Computed values

As measured, VRu (Pm-3m) at ambient pressure has a volume of 13.37 Å³/atom (diffraction). At the HISS level, CsCl-type VRu (at a pressure of 12 GPa) shows a cell volume per atom of 13 Å³ per atom.
According to SG4, Nb₂Ru₅Ir (Pmmm) has a N(E) within ~0.2 eV of EF of 1.060 states/eV per atom.